compound  symmetry  case  expt.  functional  remark  result
Sc1 Te1  P6₃/mmc  +0.8% biaxial strain in the (0001) plane  -  r2SCAN  -  lowest Γ-point phonon frequency excluding acoustic modes (imaginary reported as negative) 74.75 cm-1
L12 TiPd3  Pm-3m  -2% biaxial strain in the (001) plane  -  HSE06  -  lowest Γ-point phonon frequency excluding acoustic modes (imaginary reported as negative) 123.9 cm-1
ZrIr2Zn  P4/mmm  -  -  PBEsol  -  lowest Γ-point phonon frequency excluding acoustic modes (imaginary reported as negative) 122.1 cm-1
Mo3 Ni2  C2/m  on the lattice of Fe3Ni2  -  PBEsol  -  lowest Γ-point phonon frequency excluding acoustic modes (imaginary reported as negative) 125.7 cm-1
C1 Ge1  P6̄m2  -  -  PBEsol  -  lowest Γ-point phonon frequency excluding acoustic modes (imaginary reported as negative) 94.33 cm-1
Mg2 Se4 Te1 Zn3  Imm2  -  -  r2SCAN  -  lowest Γ-point phonon frequency excluding acoustic modes (imaginary reported as negative) 45.17 cm-1; mean electronic dielectric constant ε_∞ 5.683; zero-frequency electronic refractive index (directional average) 2.384
Ag2 Pb1 S2 Se2 Ti1  C2  on the lattice of Ag2PbSnS2Se2  -  r2SCAN  -  lowest Γ-point phonon frequency excluding acoustic modes (imaginary reported as negative) 13.70 cm-1
Cd3 Mg2 S5  I4̄m2  -  -  PBEsol  -  lowest Γ-point phonon frequency excluding acoustic modes (imaginary reported as negative) 43.42 cm-1; average lattice thermal conductivity at 300 K 8.427 W/(m K); lattice thermal conductivity κ_⊥ (normal to c) at 300 K 9.594 W/(m K); orientation-averaged phonon thermal conductivity at 300 K for isotopically pure material 8.651 W/(m K)
Ge3 Sc2 Se1 Te5  R3m  -  -  rVV10  -  lowest Γ-point phonon frequency excluding acoustic modes (imaginary reported as negative) 23.52 cm-1
Au6 Bi3 Se1 Te2  Cm  -  -  PBEsol  -  lowest Γ-point phonon frequency excluding acoustic modes (imaginary reported as negative) 33.99 cm-1
B2 Ga2 In1 P5  R3m  at 1.5 GPa  -  r2SCAN  -  lowest Γ-point phonon frequency excluding acoustic modes (imaginary reported as negative) 48.99 cm-1
Al2 Bi1 Ga2 P3  P3m1  -  -  HSE06  -  lowest Γ-point phonon frequency excluding acoustic modes (imaginary reported as negative) 39.00 cm-1
Al1 F6 Sb1  C2/m  -  -  r2SCAN  -  lowest Γ-point phonon frequency excluding acoustic modes (imaginary reported as negative) -49.19 cm-1; mean electronic dielectric constant ε_∞ 2.377; zero-frequency electronic refractive index (directional average) 1.542
Al1 Ga1 N2  P4/mmm  +3% uniaxial strain along [100]  Al0.5Ga0.5N (alloy, P63mc): electronic permittivity 4.4 (film, in the basal plane, infrared ellipsometry)  PBEsol  -  lowest Γ-point phonon frequency excluding acoustic modes (imaginary reported as negative) 201.3 cm-1; mean electronic dielectric constant ε_∞ 6.663; average lattice thermal conductivity at 300 K 17.18 W/(m K); lattice thermal conductivity κ_⊥ (normal to c) at 300 K 17.26 W/(m K); c-axis lattice thermal conductivity at 300 K 17.02 W/(m K); orientation-averaged phonon thermal conductivity at 300 K for isotopically pure material 17.26 W/(m K)
Re1 Se3 Te1 W1  P3m1  -  -  r2SCAN+D3(BJ)  -  lowest Γ-point phonon frequency excluding acoustic modes (imaginary reported as negative) 21.02 cm-1
cubic WO₃  -  +2.25% shear strain between [001] and [110]  -  r2SCAN  -  lowest Γ-point phonon frequency excluding acoustic modes (imaginary reported as negative) -308.2 cm-1
InGa5P3Sb3  P3m1  -2% biaxial strain in the (11-20) plane  -  PBEsol  -  lowest Γ-point phonon frequency excluding acoustic modes (imaginary reported as negative) 22.31 cm-1
Ti3ZnGa3Ge2  P-62m  -  -  PBEsol  -  lowest Γ-point phonon frequency excluding acoustic modes (imaginary reported as negative) 78.82 cm-1
monoclinic MgWO₄  -  +2% biaxial strain in the (001) plane  -  r2SCAN  -  lowest Γ-point phonon frequency excluding acoustic modes (imaginary reported as negative) 90.33 cm-1
SrAg2Zn  R-3m  -  -  MACE-MPA-0 (machine-learned potential)  -  lowest Γ-point phonon frequency excluding acoustic modes (imaginary reported as negative) 45.28 cm-1
Lu1 N1 Sc2  R3̄m  -  -  MACE-MPA-0 (machine-learned potential)  -  lowest Γ-point phonon frequency excluding acoustic modes (imaginary reported as negative) 56.62 cm-1
K2 Te1  Cmcm  -  -  PET-OMat-S (machine-learned potential)  -  lowest Γ-point phonon frequency excluding acoustic modes (imaginary reported as negative) -60.25 cm-1
3R delafossite YCuO₂  -  +2% biaxial strain in the (11-20) plane, other dimensions held  -  r2SCAN  -  lowest Γ-point phonon frequency excluding acoustic modes (imaginary reported as negative) 124.9 cm-1; mean electronic dielectric constant ε_∞ 4.550; zero-frequency electronic refractive index (directional average) 2.133
Sr2ScBiO6  R-3  -  -  PBEsol  -  lowest Γ-point phonon frequency excluding acoustic modes (imaginary reported as negative) -41.32 cm-1; mean electronic dielectric constant ε_∞ 4.913; zero-frequency electronic refractive index (directional average) 2.216; optical anisotropy Δn (n_e − n_o) -0.023
Ge1 Si1  P3m1  -  -  GFN1-xTB (tight binding)  -  lowest Γ-point phonon frequency excluding acoustic modes (imaginary reported as negative) 56.80 cm-1
Ba1 Cu1 Fe1 O5 Y1  P4mm  -1% uniaxial strain along [001]  -  PBEsol  not the ground state  lowest Γ-point phonon frequency excluding acoustic modes (imaginary reported as negative) 88.84 cm-1
Pd3CuO  Pm-3m  -  -  PET-OMat-S (machine-learned potential)  -  lowest Γ-point phonon frequency excluding acoustic modes (imaginary reported as negative) 80.77 cm-1
Ba1 Se1 Sr1 Te1  R3m  -  -  PBEsol+D3  -  lowest Γ-point phonon frequency excluding acoustic modes (imaginary reported as negative) 83.54 cm-1
Bi1 F1 Te1  P6₃mc  -2% biaxial strain in the (0001) plane  -  PBEsol  -  lowest Γ-point phonon frequency excluding acoustic modes (imaginary reported as negative) 11.67 cm-1; mean electronic dielectric constant ε_∞ 9.405; zero-frequency electronic refractive index (directional average) 3.067
B2 Co2 Ta1  I4/mmm  -1.5% biaxial strain in the (110) plane  -  PBEsol  -  lowest Γ-point phonon frequency excluding acoustic modes (imaginary reported as negative) 162.7 cm-1
Pb5 S5 Se2 Sn2  R3m  -  -  MACE-MPA-0 (machine-learned potential)  -  lowest Γ-point phonon frequency excluding acoustic modes (imaginary reported as negative) 18.86 cm-1
Pt2 Y1 Zn1  P4/mmm  -  -  HSE06  -  lowest Γ-point phonon frequency excluding acoustic modes (imaginary reported as negative) 46.26 cm-1